DFT results

compound; symmetry; case; theory; remark; result; measured
gamma-CuI; F-43m; -; DFT-LDA; -; static dielectric constant ε0 8; static permittivity = 6.5 (experimental value quoted from Hanson et al.)
Zr2InC; Cmcm; -; r²SCAN; -; calculated VBM–CBM gap 0.0 eV; -
V2CAs2; R-3m; ultrathin sheet, 1 layer thick; rVV10; -; workfunction 5.1 eV; -
KI(110) on top of InP(110); -; -; r2SCAN+rVV10 with HSE06 band edges; -; "band offset VBM(KI) − VBM(InP) -1.87 eV; band offset CBM(KI) − CBM(InP) 1.46 eV"; -
InTe (indium monotelluride); Fm-3m; -; AM05; the same as its TO mode, since it is a metal in this method; νLO(Γ) 86.9 cm^-1; -
Cu2MgGeSe4; I-42m; (110)-oriented surface, outermost layer Se, subsurface 2 Cu; r²SCAN; -; workfunction 5.7 eV; -
ScZr2Pt9; P4/mmm; -; r²SCAN; -; "nearest-neighbour bond length d(Zr–Pt) 2.81 Å; Pt–Pt nearest-neighbor distance 2.83 Å; nearest-neighbour bond length d(Sc–Pt) 2.83 Å"; -
TiNb2MoAs4; Pm; -; r²SCAN; -; "calculated density 7.51 g cm⁻³; energy above the lowest-energy combination of other phases 49 meV atom⁻¹; atomisation energy per atom 5.02 eV atom⁻¹; DOS at EF 0.35 per eV per atom"; -
Ba3Mg2As2F4; I4/mmm; -; r²SCAN; -; "elastic shear modulus 29 GPa; E 74 GPa"; -
a-(In2O3)0.342(ZnO)0.523(WO3)0.134; -; -; r2SCAN+rVV10; a learned potential made the glass; "mass density (ρ) 6.565 g cm⁻³; E 93.068 GPa; avg. CN of cations 5.104; average nearest-neighbor bond length 2.073 Å; ΔE_form -1.778 eV atom⁻¹"; -
Ba2SiS4 (barium thiosilicate); Ama2; -; r2SCAN+rVV10; -; "energy above the hull (EAH) 71 meV atom⁻¹; atomisation energy per atom 4.93 eV atom⁻¹; calculated density 3.65 g cm⁻³"; Ba2SiS4 (orthorhombic, Pnma): density = 3.936 g/cm³ (single crystal, X-ray density)
SrYScTe4; P2/m; +0.8% (001) biaxial strain; HSE; -; calculated VBM–CBM gap 1.3 eV; -
MnAl2Te4; P-42m; -; r2SCAN+rVV10; -; largest sphere-integrated spin magnetic moment 4.35 μB; -
In2Se3(10-10) covered by SrTl(110); -; -; r2SCAN+rVV10; -; "minimum atom–atom distance between film and substrate 2.90 Å; interface dipole potential -1.46 eV"; -
tetragonal ZrO2(001) covered by Ta(100); -; -; r2SCAN+rVV10; this method failed a lab check: work of separation; ideal work of separation 2.49 J m-2; -
Ge3N4(10-10) covered by AlAs(110); -; -; r2SCAN+rVV10; -; "ideal work of separation 2.10 J m-2; minimum atom–atom distance between film and substrate 1.83 Å; interface dipole potential 0.45 eV"; -
BaHfSi3O9; P-6c2; -; r²SCAN; -; "size of the Hf NMR quadrupolar coupling CQ 3.62 MHz; highest Hf NQR frequency 0.776 MHz; electric field gradient Vzz at Si 2.64 ×10²¹ V/m²; Si-site field-gradient asymmetry parameter 0.55"; -
CaSn2Bi; P4/mmm; -; GGA-PBEsol; without LO-TO splitting; maximum zone-center phonon frequency (no LO-TO splitting) 173 cm^-1; -
YOF(01-12) covered by Ba2HfS4(110); -; -; r2SCAN+rVV10; -; "ideal work of separation 0.93 J m-2; minimum atom–atom distance between film and substrate 1.91 Å; interface dipole potential 1.73 eV"; -
(V0.125Fe0.875)2O3; R-3c; statistically disordered mixed crystal; r2SCAN+U; -; "mixing energy 2.1 meV atom⁻¹; interaction parameter Ω 0.048 eV per shared site; calculated density 5.19 g cm⁻³; excess volume relative to Vegard's law 0.0 %"; -
a-(HfO2)0.453(Sc2O3)0.164(ZrO2)0.289(Al2O3)0.094; -; -; r2SCAN+rVV10; a learned potential made the glass; mass density (ρ) 6.43 g cm⁻³; -
Mg8Au2In3; Cmmm; -; r²SCAN; -; "real part of the relative permittivity at 633 nm -18; optical dielectric constant (imaginary part, 633 nm) 19"; -
CaSnF6; Fm-3m; (001)-oriented surface, film 8.4 angstroms in thickness; HSE; -; surface electron affinity χ 3.6 eV; -
Li2IrGa; F-43m; -; r2SCAN+SOC; The undoped crystal's own electrons and holes change the coefficient by 10 μV/K or more up to 10²¹ per cm³ at 300 K, up to 10²¹ at 600 K and up to 10²¹ at 900 K, and the second set's often at heavier doping and lower temperature too. Those values, of which some even have their sign reversed, hang on the overlap, and on giving electrons and holes the same relaxation time. HSE06 gives these bands no gap; "relaxation-time-normalized electrical conductivity of the undoped crystal at 300 K 810 ×10¹⁸ per Ω m s; relaxation-time-normalized electrical conductivity of the undoped crystal at 600 K 810 ×10¹⁸ per Ω m s; relaxation-time-normalized electrical conductivity of the undoped crystal at 900 K 800 ×10¹⁸ per Ω m s"; -
ordered Sr0.5Ca0.5WO4; P-1; -; r2SCAN+U ΔSCF, scaled to measurement; -; estimated position of the lowest-energy 4f–5d absorption of trivalent cerium 3.67 eV; -
LiGeHAs2O8; Pc; temperature: 300; Boltzmann equation in PET-MAD, on a structure that the potential relaxed and DFT didn't; -; "MLIP-BTE ⟨κ_lat⟩ at 300 K 2.49 W m⁻¹ K⁻¹; lattice thermal conductivity along the most conductive direction at 300 K from the Boltzmann transport equation with a machine-learned potential 2.78 W m⁻¹ K⁻¹; MLIP-BTE phonon thermal conductivity at 300 K, minimised over all directions 2.15 W m⁻¹ K⁻¹; ratio of κL along the most conductive direction to that along the least conductive at 300 K (Boltzmann transport, ML interatomic potential) 1.29; directionally averaged lattice thermal conductivity κL of the isotopically pure crystal at 300 K from the phonon BTE with an ML potential 2.50 W m⁻¹ K⁻¹; MLIP-BTE average phonon linewidth normalized by frequency at 300 K 4.00 %"; -
MgO (magnesia); P6_3/mmc; at 600 kelvin; r²SCAN; -; "third-order anharmonic force in classically sampled thermal configurations as a percent of the harmonic force 17; percent 4-phonon contribution to τ⁻¹ of heat-carrying phonons 21; wave-like tunneling share of κL in percent 14"; -
Al7N2P5; R3m; on the lattice of Ga7N2P5; HISS; -; calculated minimum vertical band gap 1.525 eV; -
Sr2NiAgAs4; Amm2; -; r²SCAN; -; ρ × λ (worst axis) 52.1 ×10⁻¹⁶ Ω m²; -
HfIr2Au; P4/mmm; -; r²SCAN; -; "λ at the reflectance dip 660 nm; reflectance R(λ_dip) 50 %"; -
CaZrSb2; R-3m; -; r2SCAN+rVV10; -; "elastic modulus c11 104 GPa; elastic modulus c12 31.0 GPa; elastic modulus c13 46.5 GPa; elastic modulus c33 92.2 GPa; elastic modulus c44 50.9 GPa; elastic modulus c14 21.5 GPa"; -
CuTaO3; C2/m; -; r²SCAN; -; volume 14 Å³/atom; -